crystal & symmetry & system & theory & remark & result & expt. \\
\hline
CaAl$_2$SiO$_6$ & Cc & Al on the Si site (AlSi) & r²SCAN with HSE06 band edges & further charges may be stable & acceptor level (0/−) above E$_v$ 1.69 eV; acceptor level (0/−) below E$_c$ 4.96 eV & - \\
Ga$_2$Al$_3$As$_2$Sb$_3$ (11$\bar{2}$0) surface & R3m & 6.3 Å film & PBEsol & - & γ$_{surf}$ 0.63 J/m² & - \\
silicon(100) on top of NaInS$_2$(10$\bar{1}$4) & - & - & r²SCAN+rVV10 with HSE06 band edges & - & hole barrier from Si into NaInS$_2$ 2.03 eV; electron barrier from NaInS$_2$ into Si 0.346 eV & - \\
Gd0.625Sc0.375AlO3 & Pnma & random alloy & r2SCAN & - & mixing energy 29.4 meV per atom; interaction parameter of mixing Ω$_{mix}$ 0.627 eV per shared site; mass per unit volume 6.30 g/cm³; volume expansion relative to Vegard's rule 0.7 % & - \\
RuCo$_3$Si$_8$ & Cmmm & at 4 GPa & LDA & - & near-Fermi-level density of states (DOS, window half-width ≈ 0.4 eV) 0.401 states/eV per atom & - \\
Ca$_3$YZr$_2$As$_6$ & C2/m & - & r2SCAN & - & mean ε2 over 800–2500 nm (interband only, no Drude term) 12 & - \\
amorphous HfO$_2$-SiO$_2$-ZrO$_2$ (28 mol% SiO$_2$ and 25 mol% ZrO$_2$, balance HfO$_2$) & - & - & r2SCAN & a learned potential made the glass & ε(0) 14.051 & - \\
CsSmS$_2$ & R$\bar{3}$m & - & GW (G₀W₀@r²SCAN) & 4f levels left out & computed band gap 3.76 eV & - \\
amorphous Nb$_{28.57}$O$_{71.43}$ & - & Si substituting for Nb (SiNb), mean over sites & HSE06 & this method failed its lab check; a learned potential made the glass & acceptor level (0/−) above E$_v$ 1.09 eV; acceptor level (0/−) below E$_c$ 3.22 eV & - \\
Ge$_8$Se$_7$S & P$\bar{1}$ & - & HSE06 + spin-orbit coupling & - & intrinsic Seebeck coefficient along the direction of highest electrical conductivity at 900 K -462 uV/K; Seebeck coeff. (intrinsic, 2nd most conductive direction, 900 K) -401 uV/K; undoped Seebeck coefficient along the third-best conducting direction at 900 K -330 uV/K & - \\
Y$_2$Ti$_2$Ge$_2$N & I4/mmm & - & r2SCAN & - & formation enthalpy -1.23 eV atom⁻¹ & - \\
niobium(100) grown on magnesium oxide (100) & - & - & r²SCAN+rVV10 & - & shortest nearest-neighbour distance across the interface 2.44 Å; interface dipole potential step ΔV 1.96 eV & - \\
amorphous Be$_{0.6}$Ta$_{0.4}$O$_{1.6}$ on a gallium nitride substrate & - & - & r2SCAN & a learned potential made the glass & mass density of the insulator 5.377 g/cm³; optical dielectric constant of the insulator 3.354 & - \\
bismuth disulfide (BiS$_2$) & P$\bar{1}$ & - & PBEsol+D3(BJ) & - & computed band gap 0.91 eV & BiS2 (monoclinic high-pressure phase, C2/m): band gap 1.1 eV (powder, UV-Vis-NIR spectroscopy) \\
In$_2$SiTe & I$\bar{4}$2d & - & r²SCANh & - & computed band gap 1.23 eV & - \\
Zn2MgAl2 & I4/mmm & - & PBEsol & - & V/N 17.4 Å^3/atom & - \\
Ni3Pb2S2 & R-3m & (0001) surface, ending in Pb over S and, on the other side, ending in S over Ni3Pb & r2SCAN & - & mean specific surface energy 0.45 J/m²; directionally averaged mean tensile surface stress f 1.0 N/m & - \\
cubic boron monoarsenide & - & C–Si complex (CAs–SiAs) & HSE06 & - & M$_{tot}$ (q = -2) 0 μ_B & - \\
TaMnSi & Amm2 & - & r2SCAN & - & B$_0$ 168 GPa & - \\
C$_4$H$_8$CuO$_6$ & P$\bar{1}$ & - & r²SCAN+rVV10 & - & n(Cu 3d) per atom summed over filled states 9.2; mean energy of the filled copper 3d states measured from the valence band edge -1.98 eV; n(H 1s) per atom summed over filled states 0.5; mean energy of the filled hydrogen 1s states measured from the valence band edge -5.83 eV; n(C 2p) per atom summed over filled states 2.3; mean energy of the filled carbon 2p states measured from the valence band edge -5.30 eV & - \\
K$_2$YbCuCl$_6$ & Fm$\bar{3}$m & - & HSE06 & - & computed band gap 1.30 eV & - \\
KHfS$_2$F & P2$_1$/m & Nb substituting for Hf (NbHf) & r²SCAN with HSE06 band edges & - & emission bandwidth at 300 K for hole capture by a center of charge 0 0.46 eV & - \\
LaPdP (11$\bar{2}$0) surface & P6$_3$/mmc & 6.3 Å film & r2SCAN & - & mean nearest-neighbor separation 2.607 Å; film thickness (nucleus to nucleus) 4.410 Å; smallest interatomic separation 2.392 Å & - \\
ScCoPtIn & F$\bar{4}$3m & - & r2SCAN & - & volume-normalised absorption cross-section of a small spherical particle in water over 400–700 nm 16 μm²/μm³; volume-normalised absorption cross-section of a small spherical particle in water over 700–1350 nm 5.1 μm²/μm³ & - \\